Simulation summary

Task: estimate the r²SCAN result for Ag2Al5 (R-3m).
Answer: energy above the hull (EAH) 13 meV per atom, E_coh 3.40 eV atom⁻¹, density of states at the Fermi level 0.35 per eV per atom, Sommerfeld parameter γ from the bare DOS at EF 5.74 mJ/(mol K²) and volumetric mass density 5.10 g cm⁻³

Q: What does r²SCAN+rVV10 give for a-ZnO–SnO2–Ga2O3–In2O3 (48.6 mol% ZnO, 35.8 mol% SnO2, 12.7 mol% Ga2O3, 2.9 mol% In2O3) (remark: a learned potential made the glass)?
A: The vibrational entropy S_vib at room temperature is 2.55 k_B per atom and the E_ZPE is 64.6 meV per atom.

Q: What does r²SCAN give for BaAu6Al2Sn2 (P-1)?
A: The energy above the hull (EAH) is 87 meV per atom, the E_coh is 3.69 eV atom⁻¹, the density of states at the Fermi level is 0.33 per eV per atom, the Sommerfeld parameter γ from the bare DOS at EF is 8.6 mJ/(mol K²), the volumetric mass density is 10.29 g cm⁻³ and the formation energy with SOC is -0.407 eV atom⁻¹.

Task: estimate the PBEsol+DMFT result for the (110) surface plane of CoCu3Al4 (P4/mmm) (4.1 Å film).
Answer: Sommerfeld coefficient γ 16.992 mJ/(mol K²)

Task: estimate the r²SCAN result for TiPt8 (I4/mmm).
Answer: energy above the hull (EAH) 0.0 meV per atom, E_coh 6.06 eV atom⁻¹, density of states at the Fermi level 0.97 per eV per atom, Sommerfeld parameter γ from the bare DOS at EF 20.61 mJ/(mol K²), volumetric mass density 19.59 g cm⁻³ and formation energy with SOC -0.469 eV atom⁻¹

Task: estimate the r²SCAN result for Ba2Mg (P4/mmm).
Answer: energy above the hull (EAH) 16 meV per atom, E_coh 1.96 eV atom⁻¹, density of states at the Fermi level 0.96 per eV per atom, Sommerfeld parameter γ from the bare DOS at EF 6.75 mJ/(mol K²) and volumetric mass density 3.27 g cm⁻³

Task: estimate the r²SCAN result for Sr8Sc (I4/mmm).
Answer: energy above the hull (EAH) 130 meV per atom, E_coh 1.91 eV atom⁻¹, density of states at the Fermi level 1.13 per eV per atom, Sommerfeld parameter γ from the bare DOS at EF 24.03 mJ/(mol K²) and volumetric mass density 2.64 g cm⁻³

Task: estimate the PBEsol+DMFT result for Cr3AlB4 (Pmmm).
Answer: Sommerfeld coefficient γ 13.064 mJ/(mol K²)

Q: What does r²SCAN give for V4Mo2Ru3 (P-3m1)?
A: The energy above the hull (EAH) is 83 meV per atom, the E_coh is 5.63 eV atom⁻¹, the density of states at the Fermi level is 1.00 per eV per atom, the Sommerfeld parameter γ from the bare DOS at EF is 21.33 mJ/(mol K²) and the volumetric mass density is 9.34 g cm⁻³.

Q: What does r²SCAN give for SrPtZn2 (R3m)?
A: The energy above the hull (EAH) is 16 meV per atom, the E_coh is 3.22 eV atom⁻¹, the density of states at the Fermi level is 0.47 per eV per atom, the Sommerfeld parameter γ from the bare DOS at EF is 4.44 mJ/(mol K²), the volumetric mass density is 7.64 g cm⁻³ and the formation energy with SOC is -0.599 eV atom⁻¹.

Task: estimate the PBEsol+DMFT result for ThCr2Si2-type SrCo2Si2.
Answer: Sommerfeld coefficient γ 5.620 mJ/(mol K²)

Q: What does r²SCAN give for Ag3Au3In (P63/m)?
A: The energy above the hull (EAH) is 46 meV per atom, the E_coh is 3.12 eV atom⁻¹, the density of states at the Fermi level is 0.25 per eV per atom, the Sommerfeld parameter γ from the bare DOS at EF is 4.13 mJ/(mol K²), the volumetric mass density is 13.64 g cm⁻³ and the formation energy with SOC is -0.082 eV atom⁻¹.

Q: What does PBEsol+DMFT give for NbC (niobium carbide) (P-62m)?
A: The Sommerfeld coefficient γ is 4.526 mJ/(mol K²).
In experiments on NbC (Fm-3m), the Sommerfeld coefficient is 3 mJ/(mol K²) (from the normal state's heat capacity, on a pressed powder).

Task: estimate the r²SCAN+U result for Cs3Mo4O4(PO4)3 (P1).
Answer: vibrational entropy at 50 K 94 J/(mol K), vibrational entropy at 100 K 213 J/(mol K), vibrational entropy at 200 K 413 J/(mol K), vibrational entropy at 298 K 577 J/(mol K), vibrational entropy at 600 K 946 J/(mol K) and vibrational entropy at 1000 K 1253 J/(mol K)

Task: estimate the PBEsol+DMFT result for SrCoN2 (Cmce).
Answer: Sommerfeld coefficient γ 5.668 mJ/(mol K²)

Task: estimate the r²SCAN+rVV10 result for Y8AsP3Te3 (R-3m).
Answer: energy above the hull (EAH) 55 meV per atom, E_coh 5.39 eV atom⁻¹, density of states at the Fermi level 0.44 per eV per atom, Sommerfeld parameter γ from the bare DOS at EF 15.6 mJ/(mol K²), volumetric mass density 5.22 g cm⁻³ and formation energy with SOC -1.660 eV atom⁻¹

Q: What does PBEsol+DMFT give for L21 TaCo2Al?
A: The Sommerfeld coefficient γ is 20.092 mJ/(mol K²).

Task: estimate the r²SCAN result for amorphous Fe54Co34Ta12 (remark: a learned potential made the glass).
Answer: vibrational entropy S_vib at room temperature 3.70 k_B per atom and E_ZPE 35.3 meV per atom

Task: estimate the r²SCAN+rVV10 result for a-B2O3–SiO2–Al2O3–ZnO (39.4 mol% B2O3, 33.3 mol% SiO2, 12.1 mol% Al2O3, 15.2 mol% ZnO) (remark: a learned potential made the glass).
Answer: vibrational entropy S_vib at room temperature 1.72 k_B per atom and E_ZPE 112 meV per atom

Q: What does r²SCAN+U give for Sr4LaMn5O15 (P-1)?
A: The energy above the hull (EAH) is 15 meV per atom, the density of states at the Fermi level is 0.10 per eV per atom, the Sommerfeld parameter γ from the bare DOS at EF is 6.0 mJ/(mol K²) and the volumetric mass density is 5.95 g cm⁻³.

Task: estimate the r²SCAN result for Hf2Cu2Sn (Cmmm).
Answer: energy above the hull (EAH) 52 meV per atom, E_coh 5.02 eV atom⁻¹, density of states at the Fermi level 0.72 per eV per atom, Sommerfeld parameter γ from the bare DOS at EF 8.50 mJ/(mol K²), volumetric mass density 11.42 g cm⁻³ and formation energy with SOC -0.262 eV atom⁻¹

Q: What does r²SCAN give for CoIrZn6 (Pmm2)?
A: The energy above the hull (EAH) is 66 meV per atom, the E_coh is 2.71 eV atom⁻¹, the density of states at the Fermi level is 0.36 per eV per atom, the Sommerfeld parameter γ from the bare DOS at EF is 6.88 mJ/(mol K²), the volumetric mass density is 10.11 g cm⁻³ and the formation energy with SOC is -0.119 eV atom⁻¹.

Task: estimate the PBEsol+DMFT result for Hf6MnAs2 (P-62m).
Answer: Sommerfeld coefficient γ 32.031 mJ/(mol K²)

Task: estimate the r²SCAN result for Ca2Co12Si7 (P-6).
Answer: energy above the hull (EAH) 48 meV per atom, E_coh 4.81 eV atom⁻¹, density of states at the Fermi level 0.39 per eV per atom, Sommerfeld parameter γ from the bare DOS at EF 19.1 mJ/(mol K²) and volumetric mass density 6.28 g cm⁻³

Q: What does PBEsol+DMFT give for Sc3Ru2Al (P4/mmm)?
A: The Sommerfeld coefficient γ is 7.974 mJ/(mol K²).

Q: What does r²SCAN give for CrPd12Te3 (P4/mmm)?
A: The energy above the hull (EAH) is 89 meV per atom, the E_coh is 3.88 eV atom⁻¹, the density of states at the Fermi level is 0.88 per eV per atom, the Sommerfeld parameter γ from the bare DOS at EF is 33.3 mJ/(mol K²), the volumetric mass density is 10.93 g cm⁻³ and the formation energy with SOC is -0.151 eV atom⁻¹.

Task: estimate the PET-MAD, harmonic, at constant volume, on a structure that the potential relaxed and DFT didn't result for BaMoAgP3 (Pm).
Answer: harmonic vibrational heat capacity at T = 298 K using a machine-learning force field (MLFF) 135.6 J/(mol K)

Q: What does a learned potential, harmonic, on a structure that the potential relaxed and DFT didn't give for double perovskite Sr2ZnMoO6 (I4/m)?
A: The MLIP ratio of the top to the bottom of the first phonon gap (1 if gapless) is 1.08, the ZPE (MLIP) is 58.4 meV per atom and the MLIP vibrational entropy S_vib at 298 K is 233 J/(mol K).

Q: What does r²SCAN give for Zr3C2N (I4/mmm)?
A: The lowest ω_opt(Γ) (< 0 if imaginary) is 183.9 cm^-1, the mean linear expansion coefficient α at room temperature is 5.838 ppm/°C, the heat-capacity-weighted average of the mode Grüneisen parameters at room temperature is 1.695, the Cp(300 K) is 116.64 J/(mol K) and the S_298.15 is 106.98 J/(mol K).

Task: estimate the r²SCAN result for YScCSe (P63mc).
Answer: energy above the hull (EAH) 36 meV per atom, E_coh 5.93 eV atom⁻¹, density of states at the Fermi level 0.014 per eV per atom, Sommerfeld parameter γ from the bare DOS at EF 0.12 mJ/(mol K²) and volumetric mass density 5.09 g cm⁻³

Task: estimate the PBEsol+DMFT result for NbMn8Ru3 (P3m1).
Answer: Sommerfeld coefficient γ 44.16 mJ/(mol K²)

Task: estimate the r²SCAN result for L12 HfAl3 (Pm-3m).
Answer: vibrational entropy at 50 K 6.4 J/(mol K), vibrational entropy at 100 K 26.4 J/(mol K), vibrational entropy at 200 K 70.8 J/(mol K), vibrational entropy at 298 K 104.4 J/(mol K), vibrational entropy at 600 K 170.0 J/(mol K) and vibrational entropy at 1000 K 220.4 J/(mol K)